First-principles data

HSE06 hybrid DFT predicts that dysprosium-site zirconium (Zr_Dy) in double perovskite Ba2DySbO6 (remark: 4f levels left out) has a trap level Et − Ev (+1/-1) of 4.49 eV and a trap depth Ec − Et (+1/-1) of 1.14 eV.
r2SCAN meta-GGA gives K7Pd6(Se2)3(BF4)Se6 (space group R3m, rhombohedral) a magnetic moment of 0.00 μB per atom.
In experiments on AlBr3 (P21/c), the volume is 34.16 Å³/atom (293 K, diffraction). r²SCAN+rVV10 gives aluminium bromide (space group P21/c, monoclinic) a V/N of 32.0 Å3/atom.
DD-RSH-CAM gives Ba2Sr(PO4)2 (space group R-3m, rhombohedral) a calculated Eg (DD-RSH-CAM) of 9.27 eV.
r²SCAN+U predicts that Mn2OF3 (space group Imma, orthorhombic) has a me*[100] of 0.51 m0, an effective mass of electrons along the crystallographic b axis of 0.86 m0 and a me*[001] of 1.5 m0.
As measured, NbB (Cmcm) has a volume of 11.39 Å³/atom (diffraction). r2SCAN meta-GGA predicts that CrB-type NbB (space group Cmcm) has a V/N of 11.4 Å3/atom.
r²SCAN + SOC gives conduction-band electrons in Ba2YO3F (space group P4/nmm, tetragonal) a 300 K Seebeck coefficient when doped to 1e+18 carriers per cubic centimeter of -472 μV/K, a 300 K Seebeck coefficient when doped to 1e+19 carriers per cubic centimeter of -277 μV/K and a 300 K Seebeck coefficient when doped to 1e+20 carriers per cubic centimeter of -101 μV/K.
r2SCAN meta-GGA predicts that BaTiGe2O7 (space group C2, monoclinic) has a first moment of the normalized barium partial phonon density of states of 122 cm⁻¹, a first moment of the normalized titanium partial phonon density of states of 304 cm⁻¹, a first moment of the normalized germanium partial phonon density of states of 294 cm⁻¹ and a first moment of the normalized oxygen partial phonon density of states of 444 cm⁻¹.
r²SCAN + SOC predicts that Pb3ZrF10 (space group Cmcm, orthorhombic) has a SOC-induced valence-band spin splitting of 0.00 meV, a spin-splitting coefficient αVB of 0.00 eV Å, a conduction-band spin splitting of 0.00 meV and a spin-splitting parameter α of the conduction band of 0.00 eV Å.
r2SCAN meta-GGA predicts that Sc3RhIr2 (space group P4/mmm, tetragonal) has a V/N of 16.6 Å3/atom.
Experimentally, B6O (R-3m) has a volume of 7.37 Å³/atom (diffraction). r2SCAN meta-GGA gives B6O (space group Cmcm) a V/N of 7.3 Å3/atom.
r2SCAN meta-GGA predicts that Hf3Cu4Ge2 (space group P-62m, hexagonal) has a highest phonon energy ħω_max of 33 meV.
r²SCAN+U gives AlV2O4 (space group I41/amd, tetragonal) a calculated Eg^dir of 0.42 eV.
Experiment gives Bi2Te2S (R-3m) a band gap of 0.22 eV (polycrystal, from the Seebeck coefficient against temperature). r²SCAN+rVV10 predicts that tetradymite (Bi2Te2S) has a calculated Eg of 0.60 eV.
r²SCAN with HSE06 band edges predicts that lithium-site terbium (Tb_Li) in LiBa2ReN4 (space group P21/m, monoclinic) (growth conditions most conducive to defect formation) (remark: further charges may be stable) has a formation energy for EF in the middle of the band gap of -0.08 eV.
r²SCAN+rVV10 predicts that Ga3AlN4 (space group Pm, monoclinic) has a rigidity modulus of 118 GPa and an E-modulus of 296 GPa.